Q: What conventional cell volume has been measured for LaSi3Ir (I4mm, Z = 2, diffraction)?
A: 180.4 Å³, or 18.04 Å³ per atom.